## Ga2AlP2Sb (#119)
PET-OMAD-S (machine-learned potential) results
remark: without LO-TO splitting
highest phonon wavenumber at q = 0 (without LO–TO splitting): 408 cm^-1

## delafossite CuAlO2 (R-3m), at 4 GPa
PET-OMAD-S (machine-learned potential) results
remark: without LO-TO splitting
highest phonon wavenumber at q = 0 (without LO–TO splitting): 765 cm^-1
experiment: CuAlO2 (rhombohedral delafossite, R-3m) at ambient pressure: highest zone-centre phonon 767.2 cm⁻¹ (Raman spectroscopy)

## TaWSi (#156)
r2SCAN meta-GGA results
remark: without LO-TO splitting
highest phonon wavenumber at q = 0 (without LO–TO splitting): 426 cm^-1

## ZrPtSi (#216)
DFT-LDA results
remark: without LO-TO splitting
highest phonon wavenumber at q = 0 (without LO–TO splitting): 269 cm^-1

## L10 TiAl
DFT (PBEsol) results
remark: without LO-TO splitting
highest phonon wavenumber at q = 0 (without LO–TO splitting): 311 cm^-1

## Ta3VC2 (#156)
DFT (PBEsol) results
remark: without LO-TO splitting
highest phonon wavenumber at q = 0 (without LO–TO splitting): 679 cm^-1

## LaAgSb2 (#129), at 2 GPa
DFT (PBEsol) results
remark: without LO-TO splitting
highest phonon wavenumber at q = 0 (without LO–TO splitting): 169 cm^-1
experiment: LaAgSb2 (P4/nmm) at ambient pressure: highest zone-centre phonon 151 cm⁻¹ (single crystal, 295 K, Raman)

## rock salt NbC
DFT (PBEsol) results
remark: without LO-TO splitting
highest phonon wavenumber at q = 0 (without LO–TO splitting): 542 cm^-1
experiment: zone-centre TO phonon 17 THz (zone-centre optical mode, TO and LO not distinguished)

## ScCu2 (#139)
DFT (PBEsol) results
remark: without LO-TO splitting
highest phonon wavenumber at q = 0 (without LO–TO splitting): 266 cm^-1

## zinc blende ZnTe, at 2 GPa
DFT (PBEsol) results
remark: without LO-TO splitting
highest phonon wavenumber at q = 0 (without LO–TO splitting): 194 cm^-1
experiment: ZnTe (F-43m) at ambient pressure: highest zone-centre phonon 176.8 cm⁻¹ (inelastic neutron scattering at room temperature)

## Be3ZnPo4 (#121)
r2SCAN meta-GGA results
remark: without LO-TO splitting
highest phonon wavenumber at q = 0 (without LO–TO splitting): 467 cm^-1

## RbBi2Br7 (#2)
r²SCAN+rVV10 results
remark: without LO-TO splitting
highest phonon wavenumber at q = 0 (without LO–TO splitting): 198 cm^-1

## HfMoSi4 (#123)
DFT (PBEsol) results
remark: without LO-TO splitting
highest phonon wavenumber at q = 0 (without LO–TO splitting): 375 cm^-1

## AlH3 (R-3c)
DFT (PBEsol) results
remark: without LO-TO splitting
highest phonon wavenumber at q = 0 (without LO–TO splitting): 1937 cm^-1

## TiCuAl (I4mm)
PET-OMAD-S (machine-learned potential) results
remark: without LO-TO splitting
highest phonon wavenumber at q = 0 (without LO–TO splitting): 301 cm^-1

## vacancy-ordered double perovskite Cs2SnCl6
DFT (PBE) results
remark: without LO-TO splitting
highest phonon wavenumber at q = 0 (without LO–TO splitting): 279 cm^-1
experiment: highest zone-centre phonon 308 cm⁻¹ (vacancy-ordered double perovskite, powder, Raman spectroscopy)

## RhNiAl2 (#123)
r2SCAN meta-GGA results
remark: without LO-TO splitting
highest phonon wavenumber at q = 0 (without LO–TO splitting): 407 cm^-1

## RbLiSn2Te3 (#160)
r²SCAN+rVV10 results
remark: without LO-TO splitting
highest phonon wavenumber at q = 0 (without LO–TO splitting): 343 cm^-1

## IrPtAg2 (#123)
DFT (PBEsol) results
remark: without LO-TO splitting
highest phonon wavenumber at q = 0 (without LO–TO splitting): 192 cm^-1

## delta-TiH2 (#225), at 2 GPa
PET-OMAD-S (machine-learned potential) results
remark: without LO-TO splitting
highest phonon wavenumber at q = 0 (without LO–TO splitting): 1341 cm^-1

## half-Heusler TaFeSb
r2SCAN meta-GGA results
remark: without LO-TO splitting
highest phonon wavenumber at q = 0 (without LO–TO splitting): 274 cm^-1

## Zr2Te4O11Cl2 (#2)
r²SCAN+rVV10 results
remark: without LO-TO splitting
highest phonon wavenumber at q = 0 (without LO–TO splitting): 925 cm^-1

## MoWO6 (#99), -2.4% biaxial strain in the (001) plane
SevenNet-0 (machine-learned potential) results
remark: without LO-TO splitting
highest phonon wavenumber at q = 0 (without LO–TO splitting): 1034 cm^-1

## NaOH (#14)
r²SCAN+rVV10 results
remark: without LO-TO splitting
highest phonon wavenumber at q = 0 (without LO–TO splitting): 3632 cm^-1